Calculated properties

tetragonal InGaAs2(001) [zincblende (100)]/tetragonal ZnSnAs2(100) heterojunction, lattice match 3 by r2SCAN+rVV10 with HSE06 band edges (remark: not checked against measurements) => barrier height for holes going from InGaAs2 to ZnSnAs2 -0.02 eV, barrier height for electrons going from ZnSnAs2 to InGaAs2 -0.11 eV
TiSe2Br2 in C2/m, no. 12, on the lattice of ZrSe2Br2 by HSE06+D3 => calculated band gap 1.8 eV
Al6Ga2Fe in P-62m, no. 189, pH: 7 by a Pourbaix diagram (r2SCAN+rVV10, with tabulated energies of ions and oxides) => aqueous decomposition free energy ΔG_pbx at 1.23 V and pH 7 7.03 eV atom⁻¹, proportion of atoms other than O and H forming aqueous or gaseous species at 1.23 V and pH 7 0.00 %, Pilling–Bedworth ratio for the O-containing solids formed at pH 7 and 1.23 V 2.6
Pd2MgLaP2 in P-3m1, no. 164 by r2SCAN => bulk elastic modulus 96 GPa
Sn4Sb in P-3m1, no. 164 by r2SCAN => rms electron velocity at the Fermi level 4.51 10⁵ m/s, plasma frequency for light polarized along a 1.02 eV, ω_p,b 1.02 eV, c-axis plasma frequency 0.90 eV
AuBaSbTe3 in P2_1/m, no. 11 by r2SCAN+rVV10 => ΔE_f -0.7 eV atom⁻¹
VBe2CsCl8 in R-3, no. 148 by HSE06 => calculated band gap 2.7 eV
RbIF2 in P6_3/mmc, no. 194 by r2SCAN => CBM effective mass 0.86 mₑ
spinel Y2MgS4 in Fd-3m, holes by r2SCAN + SOC => Seebeck coefficient S at T = 300 K and doping concentration 1e+18 cm⁻³ 592 μV K⁻¹, Seebeck coefficient S at T = 300 K and doping concentration 1e+19 cm⁻³ 396 μV K⁻¹, Seebeck coefficient S at T = 300 K and doping concentration 1e+20 cm⁻³ 212 μV K⁻¹, Seebeck coefficient S at T = 300 K and doping concentration 1e+21 cm⁻³ 86 μV K⁻¹
KCaBN2 in I-4m2 by N12 => static ε_r 27
Cu6OF11 in P1, no. 1 by r2SCAN shifted to the HSE06 gap => refractive index at 589 nm at 24° to the c axis 1.51, refractive index n at 30° from [100] (λ = 589 nm) 2.04, n (λ = 589 nm, E at 23° to b) 2.28
Bi2SrO4 in C2/m, no. 12, substitutional K on the Sr site, 1 in 4 by r2SCAN+D3(BJ)-ATM => cell spin magnetic moment 1 Bohr magnetons, maximum site-projected spin moment 0.306 Bohr magnetons
SrSb2F12 in P-1, F vacancy, site 2i at 0.44 0.79 0.09 by r2SCAN+rVV10 with HSE06 band edges (remark: further charges may be stable) => ε(0/+1) − E_v 5.12 eV, E_c − ε(0/+1) 2.12 eV, ε(-1/0) − E_v 5.16 eV, E_c − ε(-1/0) 2.08 eV
Au3Sr2Ge5 in Ibam, no. 72 by r2SCAN => EFG tensor eigenvalue V_zz for Sr 2.04 ×10²¹ V/m², η_Q(Sr) 0.43, abs(C_Q) for Sr 15.1 MHz, max. NQR freq. (Sr) 2.47 MHz
Pd3IrLa2Si4 in P-4m2, no. 115 by r2SCAN => mean atomic volume 18 Å3/atom
Al2Fe3Si3 in P-1, no. 2 by the RPA on the bulk modulus (on r2SCAN's orbitals) => bulk modulus K calculated within the RPA 166 GPa [expt.: bulk modulus = 152 GPa (polycrystal, 98% dense, ultrasonic sound velocities)]
Sr2Pd4InSn3 in P-4m2 by r2SCAN => spectral extent of optical hyperbolicity 0.00 eV, ⟨ε_2^inter⟩ (800–2500 nm) 34
Im-3m Nb(110) on C2/m MgMoO4(110) by r2SCAN+rVV10 => minimum atom–atom distance between film and substrate 2.06 Å, interface dipole 0.852 eV
KGaSe2O8 in C2/m, no. 12 by r2SCAN => mean K Bader volume 20.1 Å^3, mean Ga Bader volume 6.8 Å^3, mean Se Bader volume 8.3 Å^3, mean O Bader volume 15.8 Å^3
Y8SbAs3Te4 in R-3m, no. 166 by r2SCAN+rVV10 => occupied Te 5p band center relative to the Fermi level -4.16 eV
VHf2S6 in R-3, no. 148 by rev-vdW-DF2 => mean atomic volume 20 Å3/atom
MoN2 in P6_3/mmc, no. 194, substitutional O on the N site, in equilibrium with the phases into which the crystal would decompose by r2SCAN with HSE06 band edges => midgap formation energy 2.40 eV
Pt4SrAs6 in C2/c, no. 15 by r2SCAN => E_hull 0.0 meV per atom, E_coh 4.56 eV atom⁻¹, crystallographic density D_x 10.05 g/cm3, formation energy with SOC -0.749 eV atom⁻¹
AlCo2Ti in P4/mmm, no. 123 by MACE-MPA-0 (machine-learned potential) => ΔE_f -0.5 eV atom⁻¹ [expt.: AlCo2Ti (Fm-3m): formation enthalpy = -220 kJ/mol (powder, 298 K, high-temperature direct synthesis calorimetry)]
SnV12As3 in Fm-3, no. 202 by PET-MAD-S 1.6 (machine-learned potential) => lowest q = 0 optical phonon frequency ν_opt (minus sign if imaginary) 128.3 cm-1
InBiSe3 in R3m, no. 160 by GW (G0W0@r2SCAN) => calculated band gap 1.3 eV [expt.: InBiSe3 (alloy, R-3m): band gap = 0.85 eV (film, optical)]
Mn4SSe3 in Cm, no. 8 by MACE-MPA-0 (machine-learned potential) (remark: not the ground state) => mean atomic volume 26 Å3/atom
InIrNiZr in F-43m, no. 216 by r2SCAN => partial DOS of Zr 4d states at E_F per eV and Zr atom 0.13, partial DOS of Ni 3d states at E_F per eV and Ni atom 0.25, partial DOS of Ir 5d states at E_F per eV and Ir atom 0.14, partial DOS of In 5s states at E_F per eV and In atom 0.008, partial DOS of In 5p states at E_F per eV and In atom 0.058
AuNi4Hf in F-43m, no. 216 by r2SCAN => R at λ = 450 nm 45 %, R at λ = 550 nm 62 %, R at λ = 633 nm 66 %, R at λ = 650 nm 66 %
Hf8Ru3Pt in P4/mmm by BLYP => average DOS within approximately ±0.4 eV of the Fermi level 0.866 states/eV per atom
TaNbW2 in P4/mmm by r2SCAN => unscreened free-carrier plasma energy ħω_p 7.93 eV, minimum unscreened ħω_p over polarizations 7.87 eV, lowest plasmon excitation energy 14.69 eV, negative of the ratio of the real to the imaginary part of the permittivity at 633 nm 0.25, solar absorptivity of the opaque material 34 %, visible light transmittance of a 10 nm film 25 %
Ga7Pd2Y3 in Cmmm, no. 65 by r2SCAN => partial DOS of Y 4d states at E_F per eV and Y atom 0.59, partial DOS of Pd 4d states at E_F per eV and Pd atom 0.23, partial DOS of Ga 4s states at E_F per eV and Ga atom 0.035, partial DOS of Ga 4p states at E_F per eV and Ga atom 0.31